First-principles data

formula & space group & case & theory & cell volume per atom [A^3/atom] & experiment \\
\hline
hexagonal WZrC₂ & P6̄m2 & - & LDA & 11 & - \\
trigonal RePbO₄I & P3m1 & - & r2SCAN+rVV10 & 25 & - \\
MoSi2-type Al₂Os & - & +0.5% (110) biaxial strain & PBEsol & 14 & - \\
AlB2-type TiB₂ & P6/mmm & -3% (0001) biaxial strain & RPBE & 8 & unstrained TiB2 (P6/mmm): volume = 8.59 Å³/atom (diffraction) \\
triclinic MnNa₂F₄ & P1 & - & r2SCAN & 13 & - \\
YPt2 & Fd-3m & - & PBE & 19 & volume = 18.34 Å³/atom (diffraction) \\
cubic LaB₆ & Pm3̄m & P = 10 GPa & r2SCAN & 10 & LaB6 (Pm-3m) at ambient pressure: volume = 10.26 Å³/atom (diffraction) \\
rhombohedral TaNaF₆ & R3̄ & - & r2SCAN & 17 & - \\
orthorhombic Ba₂GeS₄ & Ama2 & - & PBE & 30 & Ba2GeS4 (Pnma): volume = 26.92 Å³/atom (diffraction) \\
AgMgAlF6 & Pmc21 & - & r2SCAN & 12 & - \\
AsF3 & P212121 & - & r2SCAN+rVV10 & 16 & - \\
orthorhombic SnZr₂BaS₆ & Pmc2₁ & - & r2SCAN & 25 & - \\
1T-PtTe₂ & - & - & PBE & 26 & volume = 24.43 Å³/atom (diffraction) \\
monoclinic Fe₂OCl₄ & C2/m & - & r2SCAN & 22 & - \\
K2TiSi3O9 & P63/m & - & r2SCAN & 13 & volume = 13.16 Å³/atom (diffraction) \\
orthorhombic LuYbGdO₄ & Pmc2₁ & - & r2SCAN & 14 & - \\
tetragonal SnTh₂ON & I4̄m2 & - & LDA & 21 & - \\
fergusonite TaLuO₄ & C2/c & - & PBEsol & 12 & TaLuO4 (P2/c): volume = 11.92 Å³/atom (diffraction) \\
tetragonal Pd₅Ca & P4/mmm & - & r2SCAN & 16 & Pd5Ca (P6/mmm): volume = 16.15 Å³/atom (diffraction) \\
monoclinic YCI & C2/m & - & r2SCAN+D4 & 25 & volume = 24.03 Å³/atom (diffraction) \\
Bi2NiTiO6 & P21/c & - & r2SCAN+U & 12 & - \\
tetragonal Al₂SbP & P4̄m2 & - & LDA & 24 & - \\
GaBAsSb & R3m & +1.6% biaxial strain in the (0001) plane & PBEsol & 21 & - \\
HgSiO2 & Fd-3m & - & r2SCAN & 14 & - \\
cubic BaSnO3 & Pm-3m & - & PBE & 15 & volume = 13.87 Å³/atom (diffraction) \\
antiperovskite AuK₃O & - & P = 1.5 GPa & PBEsol & 27 & AuK3O (Pm-3m) at ambient pressure: volume = 28.78 Å³/atom (diffraction) \\
tetragonal Al₄Co & I4/m & - & EAM (force field) & 15 & - \\
C15 Laves phase Rh₂Ba & - & - & LDA & 19 & - \\
cubic PtNa₂I₆ & Fm3̄m & - & r2SCAN & 38 & - \\
orthorhombic LiBO₂ & Ima2 & - & HSE06 & 8 & LiBO2 (P21/c): volume = 9.26 Å³/atom (diffraction) \\
trigonal Fe₅Cu₃O₉ & P31m & - & r2SCAN & 11 & - \\
rhombohedral Pb₂SSe & R3̄m & P = 0.5 GPa & PBEsol & 27 & - \\